DFT results

Os4Ge3 (Pnma), no spin
functional: DFT (r2SCAN)
cell volume per atom: 14 Å³ per atom

Nb3Sb (Pm-3n)
functional: DFT (r2SCAN)
cell volume per atom: 18 Å³ per atom
experimental value: volume 18.19 Å³/atom (diffraction)

LaIr<sub>4</sub>Ga<sub>6</sub> (P-6m2, #187)
functional: DFT (r2SCAN)
cell volume per atom: 17 Å³ per atom

CeRhIn (P-62m, #189), +1.5% biaxial strain in the (0001) plane
functional: DFT (r2SCAN)
cell volume per atom: 22 Å³ per atom

bismuth oxytelluride (Bi<sub>2</sub>O<sub>2</sub>Te) (I4/mmm, #139), -0.8% biaxial strain in the (001) plane
functional: hybrid DFT (HSE06)
cell volume per atom: 20 Å³ per atom

KHf<sub>12</sub>B<sub>16</sub>Bi<sub>7</sub> (R3m, #160)
functional: r²SCAN+rVV10
cell volume per atom: 16 Å³ per atom

Al<sub>2</sub>NiAg<sub>3</sub> (C2/m, #12)
functional: r²SCAN+rVV10
cell volume per atom: 15 Å³ per atom

SrMnAsF (P4/nmm, #129)
functional: DFT (r2SCAN)
cell volume per atom: 19 Å³ per atom